DFT results

r2SCAN meta-GGA run on Tl2CrPuS4 (No. 10) finished: volume = 24.1 Å³ per atom
HSE06 hybrid DFT run on ordered Mg0.75Hg0.25O (No. 25) (remark: doubtful: it includes the strain energy of another functional's geometry) finished: formation energy = -2.01 eV per atom
r2SCAN+rVV10 run on C26H38Cl2N2O4Ru2 (P-1) finished: volume = 9.1 Å³ per atom
r2SCAN+SOC run on Mg3WO6 (No. 14) finished: valence spin splitting = 0.00 meV, valence spin splitting coefficient α = 0.00 eV Å, conduction spin splitting = 0.00 meV, conduction spin splitting coefficient α = 0.00 eV Å
r2SCAN+rVV10 run on Er6NiI10 (No. 2) (remark: 4f levels left out) finished: gap slope with pressure = -99.7 meV/GPa, computed gap slope with log volume = 2.30 eV, computed least direct gap slope with log volume = 1.97 eV, hydrostatic bulk modulus = 23.1 GPa
r2SCAN+rVV10 run on wolframite InTaO4 (P2/c), neutral O vacancy, O-rich finished: formation energy = 5.25 eV
HSE06 hybrid DFT run on CsFeO2 (Fd-3m) finished: largest atomic moment = 3.69 μB, magnetisation = 0.00 T, lead of parallel spins over the best other order = -377.3 meV per magnetic atom; vs experiment: CsFeO2 (Pbca): ordered moment = 3.9 μB (for Fe, neutron powder diffraction)
r2SCAN meta-GGA run on CaCu2Ge (No. 194) finished: bulk modulus = 67 GPa
r2SCAN+rVV10 run on C8H5NiS3Se2 (No. 4) finished: energy above hull = 309 meV/atom, cohesive energy = 4.74 eV/atom, density = 2.52 g/cm³
DFT (PBEsol) run on ordered Cd0.8Zn0.2S0.8Se0.2 (No. 160), +1.2% equibiaxial strain in (0001) (remark: doubtful) finished: static dielectric constant = 10.3
PET-OMAD-S (machine-learned potential) run on Ba2Na3Se2Te2 (No. 139) finished: lowest optical phonon at the zone centre (negative if imaginary) = -115.4 cm⁻¹
r2SCAN meta-GGA run on HfNb4In (No. 65) finished: interband ε2 (3 eV) = 16, interband ε2 (5 eV) = 11
r2SCAN meta-GGA run on zinc-blende magnesium selenide, substitutional W impurity at the Mg site (W_Mg), 1 of 27 replaced finished: substitution energy = 6.37 eV
r2SCAN+rVV10 run on ordered Hg0.5Cd0.5Se (No. 8) finished: bulk over shear modulus = 3.98, longitudinal sound speed = 3.24 km/s, transverse sound speed = 1.41 km/s, mean sound speed = 1.59 km/s, Debye temperature = 155 K, minimum lattice thermal conductivity = 0.36 W/(m K)
r2SCAN+rVV10 run on C18H20N2O4S2 (P-1) finished: mean Bader charge (C) = 0.07 e, mean Bader charge (H) = 0.08 e, mean Bader charge (O) = -1.38 e, mean Bader charge (N) = -1.25 e, mean Bader charge (S) = 2.64 e
HSE06 hybrid DFT run on wolframite-type nickel molybdate, Mo 3d5/2 photoelectron line finished: binding energy from the valence band top = 228.83 eV
r2SCAN+D3(BJ) run on BaP2O4H4 (No. 68), -0.5% [001] uniaxial strain finished: electron effective mass = 0.72 electron masses
PBEsol+DMFT run on Fe7Al2 (P-3m1) finished: largest lasting moment of a d shell in the paramagnet = 2.300 μB, largest instantaneous moment of a d shell = 2.599 μB
HSE06 hybrid DFT run on ordered In0.75Al0.25P0.5As0.5 (No. 38), +1.5% [001] uniaxial strain (remark: without LO-TO splitting) finished: highest zone-center phonon = 364 cm⁻¹
r2SCAN meta-GGA run on CaIr2P2 (No. 154), (10-11) slab, top layer P, then Ir, from the bulk band edges finished: surface ionization energy = 4.68 eV
r2SCAN+U run on NbVO4 (P21/c) finished: rms displacement along one axis at 298 K (Nb) = 0.060 Å, rms displacement along one axis at 298 K (V) = 0.061 Å, rms displacement along one axis at 298 K (O) = 0.071 Å
r2SCAN+rVV10 with HSE06 band edges run on monoclinic boron carbide (010)/rhombohedral Ca2AsI (10-14) finished: valence offset (film less substrate) = -0.74 eV, conduction offset (film less substrate) = 0.94 eV
r2SCAN meta-GGA run on Fe3Ir4 (No. 139) finished: interband ε2 (3 eV) = 19, interband ε2 (5 eV) = 7.6
r2SCAN+SOC run on Rb2(SH)I (No. 11) finished: valence spin splitting = 0.00 meV, valence spin splitting coefficient α = 0.00 eV Å, conduction spin splitting = 0.00 meV, conduction spin splitting coefficient α = 0.00 eV Å
r2SCAN meta-GGA run on AuZn2Ga (No. 11) finished: states at the Fermi level per eV per atom of its element (Au 5d) = 0.057, states at the Fermi level per eV per atom of its element (Zn 3d) = 0.006, states at the Fermi level per eV per atom of its element (Ga 4s) = 0.072, states at the Fermi level per eV per atom of its element (Ga 4p) = 0.33
r2SCAN meta-GGA run on zirconium molybdate phosphate (No. 60) finished: shear modulus = 35.9 GPa, Young's modulus = 91.3 GPa, Poisson ratio = 0.27, density = 3.29 g/cm³, hydrostatic bulk modulus = 62.6 GPa, universal anisotropy index = 0.45
r2SCAN+SOC run on iridium disulfide (No. 62), hole carriers (remark: The undoped crystal's own electrons and holes change the coefficient by 10 μV/K or more up to 10¹⁸ per cm³ at 600 K and up to 10²⁰ at 900 K, and the second set's often at heavier doping and lower temperature too. Those values hang on the gap, and on giving electrons and holes the same relaxation time. r2SCAN usually makes a gap too narrow. HSE06 gives these bands a gap of 1.11 eV) finished: Seebeck coefficient at 600 K (doping 1e+18 per cm³) = 392 μV/K, Seebeck coefficient at 600 K (doping 1e+19 per cm³) = 503 μV/K, Seebeck coefficient at 600 K (doping 1e+20 per cm³) = 314 μV/K, Seebeck coefficient at 600 K (doping 1e+21 per cm³) = 126 μV/K
r2SCAN meta-GGA run on Ti2MnRh3 (Cmmm) finished: unscreened plasma energy of free electrons = 4.11 eV, least unscreened plasma energy over polarisations = 3.09 eV, lowest plasmon = 11.18 eV, sunlight absorbed by an opaque piece = 44 %, daylight through a 10 nm film = 18 %, width of hyperbolic range = 0.00 eV
r2SCAN with HSE06 band edges run on WSb2O6 (No. 2), H interstitial defect (H_i) finished: transition level above valence band (+1/0) = 2.43 eV, transition level below conduction band (+1/0) = 0.01 eV
r2SCAN meta-GGA run on Mg2Zr2Ag (I4/mmm) (remark: metallic, and in good metals electrons carry most of the heat) finished: bulk over shear modulus = 1.93, longitudinal sound speed = 4.71 km/s, transverse sound speed = 2.61 km/s, mean sound speed = 2.91 km/s, Debye temperature = 313 K, minimum lattice thermal conductivity = 0.72 W/(m K)
r2SCAN+rVV10 shifted to the HSE06 gap run on La2NTe (Cccm) finished: refractive index at 589 nm (along a) = 3.13, refractive index at 589 nm (along b) = 3.08, refractive index at 589 nm (along c) = 3.15
r2SCAN+rVV10 with HSE06 band edges run on Ba2TiS4 (No. 62), substitutional Nb impurity at the Ti site (Nb_Ti) (remark: further charges may be stable) finished: zero phonon line (hole capture at charge 0) = 2.23 eV, relaxation energy (hole capture at charge 0) = 0.50 eV, mean phonon energy (hole capture at charge 0) = 33 meV, lower bound on the Huang Rhys factor (hole capture at charge 0) = 15.2, classical barrier to nonradiative capture (hole capture at charge 0) = 1.50 eV, emission peak if radiative (hole capture at charge 0) = 1.73 eV